{"formula": "Li5BeZnGe2", "sg": "P3m1, no. 156", "xc": "r2SCAN meta-GGA", "net moment [μB/atom]": 0.00}
{"formula": "alpha-Ga", "case": "pressure: 10 GPa", "xc": "MACE-MPA-0 (machine-learned potential)", "volume [Å³/atom]": 17.7, "experiment": "Ga (Cmce) at ambient pressure: volume = 19.59 Å³/atom (diffraction)"}
{"formula": "rhombohedral Sb", "sg": "R-3m, no. 166", "case": "ε_biax = +1% in the (10-10) plane", "xc": "GGA-PBEsol", "remark": "doubtful", "density of states within about 0.2 eV of the Fermi level [states/eV per atom]": 0.082, "Drude plasma energy (mean over directions) [eV]": 2.580}
{"formula": "antifluorite K2Te", "xc": "GGA-PBEsol", "shear modulus (Hill average) [GPa]": 7.00, "Young's modulus (Hill average) [GPa]": 18.14, "elastic constant C11 [GPa]": 24.60, "elastic constant C12 [GPa]": 9.91, "elastic constant C44 [GPa]": 6.78}
{"formula": "IrPd3", "sg": "Pm-3m, no. 221", "xc": "GGA-PBEsol", "volume [Å³/atom]": 14.3}
{"formula": "NaLaCdF6", "sg": "P3, no. 143", "xc": "HSE06 hybrid DFT", "calculated band gap [eV]": 7.22}
{"formula": "B1 LaS", "case": "ε_biax = -2.4% in the (001) plane", "xc": "GGA-PBE", "resistivity times mean free path, ρλ (in the basal plane) [10⁻¹⁶ Ω m²]": 10.71, "resistivity times mean free path, ρλ (along c) [10⁻¹⁶ Ω m²]": 11.86, "energy relative to the unstrained cell [meV/atom]": 21.93, "mean in-plane stress, positive in tension [GPa]": -6.011}
{"formula": "YScO3", "sg": "R3c", "xc": "r2SCAN meta-GGA", "static permittivity": 17.5, "experiment": "YScO3 (amorphous): static permittivity = 17 (film)"}
{"formula": "rutile GeO2", "sg": "P42/mnm, no. 136", "xc": "GGA-PBEsol", "remark": "without LO-TO splitting", "top optical phonon [cm-1]": 817, "experiment": "highest zone-centre phonon = 873 cm⁻¹ (rutile-type, 300 K, micro-Raman spectroscopy)"}
{"formula": "RbBeAs", "sg": "P63/mmc, no. 194", "xc": "HSE06 hybrid DFT", "calculated band gap [eV]": 1.45}
{"formula": "Y3Co4Si11", "sg": "P4mm", "xc": "r2SCAN meta-GGA", "density [g/cm³]": 5.01, "energy above competing phases [meV/atom]": 39, "cohesive energy [eV/atom]": 5.13, "states at Fermi level [per eV per atom]": 0.27}
{"formula": "delafossite CuInO2", "sg": "R-3m", "xc": "PET-OMAD-S (machine-learned potential)", "lowest optical phonon at the zone centre (negative if imaginary) [cm⁻¹]": 117.8}
{"formula": "Ta2WN3", "sg": "P-62m, no. 189", "xc": "GGA-PBEsol", "volume [Å³/atom]": 11.1}
{"formula": "Bi2WO6", "sg": "Aea2, no. 41", "xc": "r2SCAN+D4", "density [g/cm³]": 9.37, "energy above competing phases [meV/atom]": -47, "experiment": "Bi2WO6 (Pca21): density = 9.5 g/cm³"}
{"formula": "Zr5Sn3B", "sg": "P63/mcm, no. 193", "xc": "a learned potential, quasi-harmonic to first order, on a structure that the potential relaxed and DFT didn't", "mean linear thermal expansion at 300 K by a learned potential [10⁻⁶/K]": 8.2, "mean linear thermal expansion from 300 to 1000 K by a learned potential [10⁻⁶/K]": 8.6, "mean Grüneisen parameter at 300 K by a learned potential": 1.57, "thermal pressure coefficient at 300 K by a learned potential [MPa/K]": 2.99, "thermal expansion along a at 300 K by a learned potential [10⁻⁶/K]": 6.9, "thermal expansion along b at 300 K by a learned potential [10⁻⁶/K]": 6.9}
{"formula": "CsRb(N3)2", "sg": "P4/mcc, no. 124", "case": "gap: G0W0", "xc": "the Bethe-Salpeter equation (on r2SCAN's bands)", "binding energy of the lowest singlet exciton by the Bethe-Salpeter equation [eV]": 3.347, "height of the first bright exciton above the lowest singlet [meV]": 2375, "height of the lowest singlet exciton above the lowest triplet [meV]": 1062.0}